Computed values

DFT (r2SCAN) gives a configurationally random alloy of Mn0.5Sc0.5Pd [P4/mmm] a mixing energy of 40.8 meV/atom, an interaction parameter of 0.326 eV per shared site, a density of 7.92 g/cm³ and a volume above Vegard's law of 0.6 %.

r²SCAN+rVV10 gives Sr5Bi2O2 [P4/mmm] (at 300 K) a cubic forces at classical thermal displacements percent of harmonic of 17, a four phonon percent of heat carrying phonons scattering of 8 and a tunnelling percent of conductivity of 6.

DFT (r2SCAN) predicts that monoclinic CsLiSnBr4Cl2 [C2] (-1% biaxial strain in the (001) plane) has a volume of 35.6 Å³/atom.

DFT (r2SCAN) gives L10 PtMn (+2.25% biaxial strain in the (110) plane) a density of states within about 0.4 eV of the Fermi level of 0.354 states/eV per atom, a highest zone-centre vibration of the computed cell of 220.1 cm⁻¹, a largest spin moment on one atom of 4.139 μB, an energy relative to the unstrained cell of 11.21 meV/atom and a mean in-plane stress, positive in tension of 5.131 GPa. In experiments on unstrained PtMn (P4/mmm), the ordered moment is 4.3 μB (for Mn, neutron diffraction).

r²SCAN with HSE06's shift gives amorphous Hf58Al30Zr12 oxide (remark: a learned potential made the glass) a computed Tauc gap of 5.410 eV and a refractive index at 633 nm of 2.007.

r²SCAN+SOC gives monoclinic Ca2Au2MgZn3Ga2 [C2] a density of states within about 0.4 eV of the Fermi level of 0.402 states/eV per atom.

DFT (r2SCAN) gives cubic Cr-Cu compound CrCu7 [Fm-3m] an interband ε2 (0.5 eV) of 68, an interband ε2 (0.75 eV) of 50, an interband ε2 (1 eV) of 61, an interband ε2 (1.25 eV) of 33, an interband ε2 (1.5 eV) of 24 and an interband ε2 (2 eV) of 17.

r²SCAN+rVV10 gives an orthorhombic PtSi(011)/orthorhombic Pd2B(101) stack a work of separation of 2.41 J/m², a shortest distance across of 2.05 Å and a contact potential of -0.18 eV.

r²SCAN+SOC predicts that free holes in velikite (Cu2HgSnS4) (remark: The undoped crystal's own electrons and holes change the coefficient by 10 μV/K or more up to 10¹⁹ per cm³ at 300 K, up to 10²⁰ at 600 K and up to 10²⁰ at 900 K, and the second set's often at heavier doping and lower temperature too. Those values, of which some even have their sign reversed, hang on the gap, and on giving electrons and holes the same relaxation time. r2SCAN usually makes a gap too narrow. HSE06 gives these bands a gap of 0.70 eV) has a Seebeck coefficient at 300 K (doping 1e+18 per cm³) of -48 μV/K, a Seebeck coefficient at 300 K (doping 1e+19 per cm³) of 148 μV/K, a Seebeck coefficient at 300 K (doping 1e+20 per cm³) of 190 μV/K and a Seebeck coefficient at 300 K (doping 1e+21 per cm³) of 69 μV/K.

r²SCAN+U+rVV10 gives trigonal manganese palladium oxide (Mn2PdO6) [P-31m] a rms displacement along one axis at 0 K (Mn) of 0.036 Å, a rms displacement along one axis at 0 K (Pd) of 0.030 Å and a rms displacement along one axis at 0 K (O) of 0.051 Å.

r²SCAN+SOC gives LiBi3S5 [C2/m] a valence spin splitting of 0.00 meV, a valence spin splitting coefficient α of 0.00 eV Å, a conduction spin splitting of 0.00 meV and a conduction spin splitting coefficient α of 0.00 eV Å.

r²SCAN+rVV10 predicts that triclinic C6H18HgMnN4Sb2Se5 [P-1] has a mean Bader charge (Se) of -0.73 e.

DFT (r2SCAN) gives tetragonal YBiCu2O2S2 [P4mm] a distance to the next valence band of 0.00 eV.

hybrid DFT (HSE06) gives rhombohedral vanadium monoxide [R-3m] a largest atomic moment of 2.34 μB and a magnetisation of 1.66 T.

DFT (r2SCAN) predicts that cubic Nb-Mo-Pt compound Nb6MoPt [Pm-3] has a unscreened plasma energy of free electrons of 4.20 eV, a lowest plasmon of 15.28 eV, a plasmonic quality −ε1/ε2 at 633 nm of 0.34, a sunlight absorbed by an opaque piece of 32 %, a daylight through a 10 nm film of 14 % and a mean interband ε2 from 800 to 2500 nm of 69.

DFT (r2SCAN) predicts that CsLiCdF4 [P21/m] has an energy above hull of 77 meV/atom, a cohesive energy of 3.76 eV/atom and a density of 4.75 g/cm³.

r²SCAN+rVV10 predicts that a rhombohedral Ga2O3(10-11)/cubic YN(100) stack has a work of separation of 1.81 J/m², a shortest distance across of 1.97 Å and an interface dipole of 2.76 eV.

r²SCAN+U predicts that triclinic Li5Fe5Si7O24 [P1] has a nearest neighbours (Si–O) of 1.59 Å, a nearest neighbours (Fe–O) of 1.79 Å and a nearest neighbours (Li–O) of 1.86 Å.

r²SCAN+rVV10 and r²SCAN gives tetragonal CuIn5Se4S4 [P-42m] (remark: signs depend on the cell's orientation) a piezoelectric strain coefficient (d14) of -14.1 pC/N and a piezoelectric strain coefficient (d36) of -7.6 pC/N.

r²SCAN+SOC gives free holes in monoclinic strontium gold scandium telluride (SrAuScTe3) [P21/m] (remark: The undoped crystal's own electrons and holes change the coefficient by 10 μV/K or more up to 10¹⁹ per cm³ at 600 K and up to 10¹⁹ at 900 K, and the second set's often at heavier doping and lower temperature too. Those values hang on the gap, and on giving electrons and holes the same relaxation time. r2SCAN usually makes a gap too narrow. HSE06 gives these bands a gap of 0.57 eV) a Seebeck coefficient at 300 K (doping 1e+18 per cm³) of 360 μV/K, a Seebeck coefficient at 300 K (doping 1e+19 per cm³) of 184 μV/K, a Seebeck coefficient at 300 K (doping 1e+20 per cm³) of 63 μV/K and a Seebeck coefficient at 300 K (doping 1e+21 per cm³) of 19 μV/K.

r²SCAN+SOC gives orthorhombic cesium silver iodide (CsAg2I3) [Pnma] a r2SCAN gap with the coupling of 2.56 eV.

DFT (r2SCAN) predicts that orthorhombic Rb-Au compound Rb2Au3 [Immm] has a resistivity at 300 K (a) of 16 μΩ cm, a resistivity at 300 K (b) of 11 μΩ cm and a resistivity at 300 K (c) of 72 μΩ cm.

revPBE+D3 gives cubic calcium aluminum tungsten oxide (Ca4Al6WO16) [I-43m] (remark: D3 may have made this false) a lattice constant a of 9.389 Å. In experiments on it, a = 9.29 Å (diffraction).

hybrid DFT (HSE06) gives Sn on In's site in InGa2N3 [Cmc21] a transition level above valence band (+1/0) of 2.15 eV and a transition level below conduction band (+1/0) of 0.02 eV.